{"compound": "TaCu3Te3S", "space_group": "R3m", "method": "r2SCAN+rVV10", "modulus of the tantalum nuclear quadrupole coupling e²Qq/h [MHz]": 464, "highest pure quadrupole resonance frequency of tantalum [MHz]": 99.4, "Vzz(Te) [×10²¹ V/m²]": -10.6, "EFG asymmetry parameter η at the Te site": 0.17, "Vzz(S) [×10²¹ V/m²]": -5.40, "EFG asymmetry parameter η at the S site": 0.00}
{"compound": "Pd2CaGe", "space_group": "Pnma", "method": "r²SCAN", "modulus of the palladium nuclear quadrupole coupling e²Qq/h [MHz]": 93.0, "highest pure quadrupole resonance frequency of palladium [MHz]": 25.8, "Vzz(Ge) [×10²¹ V/m²]": 4.76, "EFG asymmetry parameter η at the Ge site": 0.07, "modulus of the germanium nuclear quadrupole coupling e²Qq/h [MHz]": 22.6, "highest pure quadrupole resonance frequency of germanium [MHz]": 3.76}
{"compound": "Ga2VTi", "space_group": "P4/mmm", "method": "r²SCAN", "modulus of the vanadium nuclear quadrupole coupling e²Qq/h [MHz]": 2.19, "highest pure quadrupole resonance frequency of vanadium [MHz]": 0.469, "Vzz(Ga) [×10²¹ V/m²]": -7.95, "EFG asymmetry parameter η at the Ga site": 0.21, "modulus of the gallium nuclear quadrupole coupling e²Qq/h [MHz]": 32.9, "highest pure quadrupole resonance frequency of gallium [MHz]": 16.5}
{"compound": "C9H5ClINO", "space_group": "P21/c", "method": "r2SCAN+rVV10", "modulus of the nitrogen nuclear quadrupole coupling e²Qq/h [MHz]": 5.75, "highest pure quadrupole resonance frequency of nitrogen [MHz]": 5.08, "Vzz(I) [×10²¹ V/m²]": 129, "EFG asymmetry parameter η at the I site": 0.04, "modulus of the iodine nuclear quadrupole coupling e²Qq/h [MHz]": 2138, "highest pure quadrupole resonance frequency of iodine [MHz]": 641}
{"compound": "LaKTeSe", "space_group": "R3m", "method": "r2SCAN+rVV10", "modulus of the lanthanum nuclear quadrupole coupling e²Qq/h [MHz]": 16.5, "highest pure quadrupole resonance frequency of lanthanum [MHz]": 3.53, "Vzz(Te) [×10²¹ V/m²]": 1.77, "EFG asymmetry parameter η at the Te site": 0.00, "Vzz(Se) [×10²¹ V/m²]": -0.195, "EFG asymmetry parameter η at the Se site": 0.00}
{"compound": "ordered Rb0.5Na0.5CdCl3", "space_group": "C2/c", "method": "r2SCAN+rVV10", "modulus of the sodium nuclear quadrupole coupling e²Qq/h [MHz]": 1.91, "highest pure quadrupole resonance frequency of sodium [MHz]": 0.959, "Vzz(Cd) [×10²¹ V/m²]": -6.59, "EFG asymmetry parameter η at the Cd site": 0.86}
{"compound": "In2CuMg3Gd3", "space_group": "P-62m", "method": "r²SCAN", "modulus of the magnesium nuclear quadrupole coupling e²Qq/h [MHz]": 0.556, "highest pure quadrupole resonance frequency of magnesium [MHz]": 0.162, "Vzz(Cu) [×10²¹ V/m²]": -0.35, "EFG asymmetry parameter η at the Cu site": 0.60, "modulus of the copper nuclear quadrupole coupling e²Qq/h [MHz]": 1.89, "highest pure quadrupole resonance frequency of copper [MHz]": 1.00}
{"compound": "ZnCuTa", "space_group": "I4mm", "method": "r²SCAN", "modulus of the copper nuclear quadrupole coupling e²Qq/h [MHz]": 7.30, "highest pure quadrupole resonance frequency of copper [MHz]": 3.65, "Vzz(Zn) [×10²¹ V/m²]": -2.06, "EFG asymmetry parameter η at the Zn site": 0.00, "modulus of the zinc nuclear quadrupole coupling e²Qq/h [MHz]": 6.06, "highest pure quadrupole resonance frequency of zinc [MHz]": 1.82}
{"compound": "lithium niobate", "space_group": "R3m", "method": "r²SCAN", "modulus of the niobium nuclear quadrupole coupling e²Qq/h [MHz]": 32.6, "highest pure quadrupole resonance frequency of niobium [MHz]": 5.43, "Vzz(O) [×10²¹ V/m²]": 2.19, "EFG asymmetry parameter η at the O site": 0.10, "modulus of the oxygen nuclear quadrupole coupling e²Qq/h [MHz]": 1.35, "highest pure quadrupole resonance frequency of oxygen [MHz]": 0.406, "observed": "LiNbO3 (R3c): quadrupole coupling = 22.02 MHz (for Nb, for ⁹³Nb)"}
{"compound": "CoMnSi2", "space_group": "P21", "method": "r²SCAN", "modulus of the cobalt nuclear quadrupole coupling e²Qq/h [MHz]": 15.1, "highest pure quadrupole resonance frequency of cobalt [MHz]": 3.19}
{"compound": "BiCa2Sb2", "space_group": "P4/mbm", "method": "r2SCAN+rVV10", "modulus of the bismuth nuclear quadrupole coupling e²Qq/h [MHz]": 694, "highest pure quadrupole resonance frequency of bismuth [MHz]": 116, "Vzz(Sb) [×10²¹ V/m²]": 23.0, "EFG asymmetry parameter η at the Sb site": 0.22, "modulus of the antimony nuclear quadrupole coupling e²Qq/h [MHz]": 302, "highest pure quadrupole resonance frequency of antimony [MHz]": 89.7}
{"compound": "LaTaO4", "space_group": "Pbca", "method": "r²SCAN", "modulus of the tantalum nuclear quadrupole coupling e²Qq/h [MHz]": 1185, "highest pure quadrupole resonance frequency of tantalum [MHz]": 253}
{"compound": "layered antiperovskite Na4OI2", "method": "r²SCAN", "modulus of the iodine nuclear quadrupole coupling e²Qq/h [MHz]": 2.16, "highest pure quadrupole resonance frequency of iodine [MHz]": 0.647}
{"compound": "Cu2MgSiS4", "space_group": "I-42m", "method": "r²SCAN", "modulus of the sulfur nuclear quadrupole coupling e²Qq/h [MHz]": 17.0, "highest pure quadrupole resonance frequency of sulfur [MHz]": 8.53}
{"compound": "Au6Hf2Mg", "space_group": "C2/m", "method": "r²SCAN", "modulus of the hafnium nuclear quadrupole coupling e²Qq/h [MHz]": 487, "highest pure quadrupole resonance frequency of hafnium [MHz]": 97.7}
{"compound": "Ba2ZnSb2", "space_group": "Ibam", "method": "r2SCAN+rVV10", "modulus of the zinc nuclear quadrupole coupling e²Qq/h [MHz]": 1.63, "highest pure quadrupole resonance frequency of zinc [MHz]": 0.484, "Vzz(Sb) [×10²¹ V/m²]": -14.9, "EFG asymmetry parameter η at the Sb site": 0.13, "modulus of the antimony nuclear quadrupole coupling e²Qq/h [MHz]": 195, "highest pure quadrupole resonance frequency of antimony [MHz]": 58.4}
{"compound": "ordered Cs0.375Rb0.5K0.125Cl", "space_group": "R-3m", "method": "r2SCAN+rVV10", "modulus of the potassium nuclear quadrupole coupling e²Qq/h [MHz]": 0.696, "highest pure quadrupole resonance frequency of potassium [MHz]": 0.348}
{"compound": "VTiSrO5", "space_group": "C2/c", "method": "r2SCAN+U", "modulus of the titanium nuclear quadrupole coupling e²Qq/h [MHz]": 50.2, "highest pure quadrupole resonance frequency of titanium [MHz]": 10.7, "Vzz(V) [×10²¹ V/m²]": -4.54, "EFG asymmetry parameter η at the V site": 0.46, "modulus of the vanadium nuclear quadrupole coupling e²Qq/h [MHz]": 5.71, "highest pure quadrupole resonance frequency of vanadium [MHz]": 1.20}
{"compound": "CuLiF3", "space_group": "Cc", "method": "r2SCAN+U", "modulus of the copper nuclear quadrupole coupling e²Qq/h [MHz]": 124, "highest pure quadrupole resonance frequency of copper [MHz]": 65.3}
{"compound": "Cu4Pt4Mn", "space_group": "I4/mmm", "method": "r²SCAN", "modulus of the copper nuclear quadrupole coupling e²Qq/h [MHz]": 10.4, "highest pure quadrupole resonance frequency of copper [MHz]": 5.40}
{"compound": "Zn4CuNiLa2", "space_group": "Amm2", "method": "r²SCAN", "modulus of the copper nuclear quadrupole coupling e²Qq/h [MHz]": 46.1, "highest pure quadrupole resonance frequency of copper [MHz]": 23.1}
{"compound": "BaB2C2", "space_group": "I4/mcm", "method": "r²SCAN", "modulus of the boron nuclear quadrupole coupling e²Qq/h [MHz]": 2.65, "highest pure quadrupole resonance frequency of boron [MHz]": 1.33, "Vzz(C) [×10²¹ V/m²]": 2.84, "EFG asymmetry parameter η at the C site": 0.00}
{"compound": "Ta2MnRa3O9", "space_group": "P-3m1", "method": "r2SCAN+U", "modulus of the tantalum nuclear quadrupole coupling e²Qq/h [MHz]": 278, "highest pure quadrupole resonance frequency of tantalum [MHz]": 59.6}
{"compound": "ordered ZrI0.5Br2.5", "space_group": "Amm2", "method": "r2SCAN+rVV10", "modulus of the iodine nuclear quadrupole coupling e²Qq/h [MHz]": 221, "highest pure quadrupole resonance frequency of iodine [MHz]": 59.0}
{"compound": "ScCu6O8Cl", "space_group": "Fm-3m", "method": "r²SCAN", "modulus of the scandium nuclear quadrupole coupling e²Qq/h [MHz]": 3.33, "highest pure quadrupole resonance frequency of scandium [MHz]": 0.713, "Vzz(Cl) [×10²¹ V/m²]": 0.42, "EFG asymmetry parameter η at the Cl site": 0.97, "modulus of the chlorine nuclear quadrupole coupling e²Qq/h [MHz]": 0.836, "highest pure quadrupole resonance frequency of chlorine [MHz]": 0.479}
{"compound": "InLiBr2", "space_group": "Pnma", "method": "r2SCAN+rVV10", "modulus of the indium nuclear quadrupole coupling e²Qq/h [MHz]": 64.3, "highest pure quadrupole resonance frequency of indium [MHz]": 10.7}
{"compound": "Ti2VNiIr2Al2", "space_group": "P-4m2", "method": "r²SCAN", "modulus of the vanadium nuclear quadrupole coupling e²Qq/h [MHz]": 0.483, "highest pure quadrupole resonance frequency of vanadium [MHz]": 0.103, "Vzz(Ni) [×10²¹ V/m²]": -0.20, "modulus of the nickel nuclear quadrupole coupling e²Qq/h [MHz]": 0.785, "highest pure quadrupole resonance frequency of nickel [MHz]": 0.420}
{"compound": "SnScCuS4", "space_group": "Imma", "method": "r²SCAN", "modulus of the scandium nuclear quadrupole coupling e²Qq/h [MHz]": 6.54, "highest pure quadrupole resonance frequency of scandium [MHz]": 1.35, "Vzz(Sn) [×10²¹ V/m²]": -2.49, "EFG asymmetry parameter η at the Sn site": 0.40}
{"compound": "Fe2Ba2As2N", "space_group": "C2/m", "method": "r²SCAN", "modulus of the nitrogen nuclear quadrupole coupling e²Qq/h [MHz]": 0.721, "highest pure quadrupole resonance frequency of nitrogen [MHz]": 0.553}
{"compound": "V2HfO6", "space_group": "C2/m", "method": "r2SCAN+U", "modulus of the vanadium nuclear quadrupole coupling e²Qq/h [MHz]": 10.7, "highest pure quadrupole resonance frequency of vanadium [MHz]": 2.29}
{"compound": "VMgBr4", "space_group": "P2/m", "method": "r2SCAN+U+rVV10", "modulus of the vanadium nuclear quadrupole coupling e²Qq/h [MHz]": 0.150, "highest pure quadrupole resonance frequency of vanadium [MHz]": 0.030}